{"formula": "MnPd5As", "sg": "P4/mmm", "case": "-3% biaxial strain in the (001) plane, other dimensions held", "xc": "DFT (PBEsol)", "remark": "not the ground state", "N(E) within ~0.4 eV of EF [states/eV per atom]": 0.410, "maximum spin magnetic moment on a single atom [μB]": 3.873, "average in-plane stress (tensile positive) [GPa]": -13.88}
{"formula": "Ge3AsTe6", "sg": "P21/m", "xc": "r²SCAN+rVV10", "calculated band gap [eV]": 0.00}
{"formula": "AuGe", "sg": "P63/mmc", "xc": "r2SCAN meta-GGA", "formation energy from the elements [eV atom⁻¹]": 0.12}
{"formula": "Si3As2S3", "sg": "P1", "xc": "r²SCAN+rVV10", "calculated band gap [eV]": 1.32}
{"formula": "SrSnO3", "sg": "Imma", "case": "Ba substituting for Sr, 1 in 6", "xc": "optB88-vdW", "remark": "doubtful: it includes the strain energy of another functional's geometry", "energy of substitution [eV]": 0.16}
{"formula": "Sn2Au2PdSb2", "sg": "C2/m", "case": "119Sn Mössbauer spectrum", "xc": "r2SCAN meta-GGA", "δIS (Sn, rel. to CaSnO3 or SnO2) [mm/s]": 2.38, "tin quadrupole splitting Δ [mm/s]": -1.19, "EFG Vzz (Sn) [×10²¹ V/m²]": 14.3, "ηQ(Sn)": 0.12}
{"formula": "ordered Mg0.5Zn0.5O", "sg": "P63mc", "case": "at 3 GPa", "xc": "HSE06 hybrid DFT", "calculated smallest direct gap [eV]": 3.494, "observed": "Mg0.5Zn0.5O (alloy, P63mc): band gap 4.5 eV (film)"}
{"formula": "YAg2Zn", "sg": "Cmcm", "xc": "r2SCAN meta-GGA", "dNN(Ag–Zn) [Å]": 2.57, "dNN(Y–Ag) [Å]": 3.16}
{"formula": "FeNb4Ta3", "sg": "P4/mmm", "case": "molybdenum dopant on a niobium site (Mo(Nb)) (14-fold site), 1 in 16", "xc": "r2SCAN meta-GGA", "N(E) within ~0.4 eV of EF [states/eV per atom]": 1.056, "spin polarisation of the electronic states near the Fermi level [%]": 2.93, "net spin magnetization integrated over the cell [μB]": 3.1, "maximum spin magnetic moment on a single atom [μB]": 2.005}
{"formula": "ordered CdBeS1.5Se0.5", "sg": "R3m", "case": "-1.5% uniaxial strain along [1-100], other dimensions held", "xc": "DFT (PBEsol)", "lowest optical phonon frequency at Γ (imaginary shown as negative) [cm^-1]": 31.40, "direction-averaged optical dielectric constant": 6.179, "long-wavelength index of refraction (isotropic average)": 2.486}
{"formula": "In4Rh2Sc5", "sg": "Pbam", "xc": "r2SCAN meta-GGA", "volume per atom [A^3/atom]": 20.5}
{"formula": "Fe3B4", "sg": "Immm", "case": "(011) surface, ending in half a plane of Fe over B", "xc": "r2SCAN meta-GGA", "atom-projected moment m of the Fe atoms closest to the surface [μB]": 2.27}
{"formula": "PdK2As2", "sg": "Cmcm", "xc": "r²SCAN with spin–orbit coupling", "remark": "The undoped crystal's own electrons and holes change the coefficient by 10 μV/K or more up to 10¹⁸ per cm³ at 600 K and up to 10¹⁹ at 900 K, and the second set's often at heavier doping and lower temperature too. Those values hang on the gap, and on giving electrons and holes the same relaxation time. r2SCAN usually makes a gap too narrow. HSE06 gives these bands a gap of 1.53 eV", "undoped thermopower S at 600 K with relaxation time inversely proportional to the DOS [uV/K]": 387, "undoped thermopower S at 900 K with relaxation time inversely proportional to the DOS [uV/K]": 316}
{"formula": "Sn5Ni2Sc4", "sg": "P2/m", "xc": "r2SCAN meta-GGA", "product of resistivity and electron mean free path along the least favourable axis [×10⁻¹⁶ Ω m²]": 25.4}
{"formula": "Ba3PdGa2", "sg": "C2/c", "xc": "r2SCAN meta-GGA", "formation energy from the elements [eV atom⁻¹]": -0.52}
{"formula": "Pt4Ni4Mo", "sg": "I4/mmm", "xc": "r2SCAN meta-GGA", "net magnetic moment μ [Bohr magnetons per atom]": 0.30}
{"formula": "Ni5O12As2", "sg": "C2/m", "case": "(110) face, O termination above O", "xc": "r2SCAN meta-GGA", "surface energy σ [J/m²]": 1.01}
{"formula": "amorphous (SiO2)0.81(B2O3)0.19", "xc": "r²SCAN+rVV10", "remark": "a learned potential made the glass", "electronic dielectric constant": 2.15, "ε_static": 3.66}
{"formula": "Zn4FeTi5", "sg": "P4/mmm", "xc": "DFT-LDA", "θD^el [K]": 331.2}
{"formula": "Ga2In4P5As", "sg": "P3m1", "case": "+1.5% uniaxial strain along [1-100]", "xc": "r2SCAN meta-GGA", "calculated band gap [eV]": 0.41}
{"formula": "V2Bi4O11", "sg": "P-1", "xc": "r2SCAN meta-GGA", "electron effective mass [m_0]": 1.30}
{"formula": "ScCeS3", "sg": "Cmcm", "xc": "r2SCAN meta-GGA", "EFG Vzz (Sc) [×10²¹ V/m²]": -1.78, "ηQ(Sc)": 0.41, "Sc quadrupolar coupling constant CQ (absolute value) [MHz]": 9.49, "highest-frequency Sc NQR line [MHz]": 2.00}
{"formula": "C16H16N2O3", "sg": "P-1", "xc": "r²SCAN+rVV10", "volume per atom [A^3/atom]": 8.5}
{"formula": "amorphous TeO2", "case": "H on O's site, mean over sites", "xc": "HSE06 hybrid DFT", "remark": "this method failed its lab check; a learned potential made the glass", "effective electron–electron correlation energy U (charge state 0) [eV]": -1.11}